According to DD-r²SCANH, β-InSe [P63/mmc] (+2% uniaxial strain along [1-100]) has a calculated electronic band gap of 1.47 eV. Experimentally, InSe (P63/mmc) has a band gap of 1.34 eV (as the energy of the lowest free exciton, at 17 K, by optical absorption, on a single crystal).
According to r2SCAN meta-GGA, IrTaTi₂ [No. 40] has a calculated electronic band gap of 0.00 eV.
At the HSE06 hybrid DFT level, Cu2Ga2STe3 [C2] shows a calculated electronic band gap of 1.45 eV.
According to HSE06 hybrid DFT, rock-salt GaN [No. 225] (+1.5% biaxial strain in the (110) plane) has a calculated electronic band gap of 1.63 eV. Experiment gives unstrained GaN (P63mc) a band gap of 3.4 eV (bulk).
At the DFT-LDA level, IrPtRh₂ [No. 139] shows a calculated electronic band gap of 0.00 eV.
According to DSH, CBr2Se4 [Pna21] has a calculated electronic band gap of 2.97 eV.
According to HSE06 hybrid DFT, NaSr3Y(PO4)3F [P-3] has a calculated electronic band gap of 7.28 eV.
At the HSE06 hybrid DFT level, K₄S₈ScY₃ [No. 166] shows a calculated electronic band gap of 3.09 eV.